Simulation summary

r²SCAN predicts that Cu2MgS2 (P-3m1) has a volume per atom of 15.4 A^3/atom.

r²SCAN predicts that CaBi2O4 (Imma) has a volume per atom of 17.0 A^3/atom.

AM05 gives TiO2 (Pna2_1) a volume per atom of 24.3 A^3/atom. In the lab, TiO2 (P42/mnm) shows a volume of 10.39 Å³/atom (300 K, diffraction).

r2SCAN+SOC gives Ti3TaGe2 (P-3m1) a volume per atom of 15.8 A^3/atom.